DFT results

When hydrogen at an interstitial site (Hᵢ) in CdBe₂Se₃ [#43] is calculated with the study of a defect (r²SCAN, against HSE06's band edges), the defect formation enthalpy at mid-gap EF under the growth conditions most favourable to the defect is 2.00 eV.
When selenium on the mercury site (SeHg) in HgBeSe₂ [#33] is calculated with r²SCAN with HSE06 band edges, the (2+/+) defect level above the top of the valence band is 0.14 eV, the (2+/+) defect level below the bottom of the conduction band is 1.78 eV, the (+/0) defect level above the top of the valence band is 0.43 eV, the (+/0) defect level below the bottom of the conduction band is 1.49 eV, the (0/2−) defect level above the top of the valence band is 1.40 eV and the (0/2−) defect level below the bottom of the conduction band is 0.51 eV.
We ran r²SCAN with HSE06 band edges on an oxygen vacancy (VO) in 2H-CuAlO₂ (remark: further charges may be stable) and found that its ZPL energy for electron capture by the +1 charge state is 2.40 eV, its reorganization energy for electron capture by the q = +1 defect is 0.57 eV, its average phonon energy for electron capture in charge state +1 is 56 meV, its HR factor S, lower limit (e⁻ capture, charge state +1) is 10.2, its classical barrier for nonradiative electron capture in the +1 charge state is 1.47 eV and its emission maximum assuming radiative electron capture by a center of charge +1 is 1.83 eV.
In the lab, BaYCo2O5 (P4/mmm) shows a = 3.891, c = 7.499 Å (diffraction). When BaYCo2O5 [P4/mmm] (no spin) is calculated with r²SCAN, the unit-cell edge length a is 3.802 Å, the lattice constant c is 7.362 Å, the calculated density is 6.617 g cm⁻³ and the avg. NN distance rNN is 2.062 Å.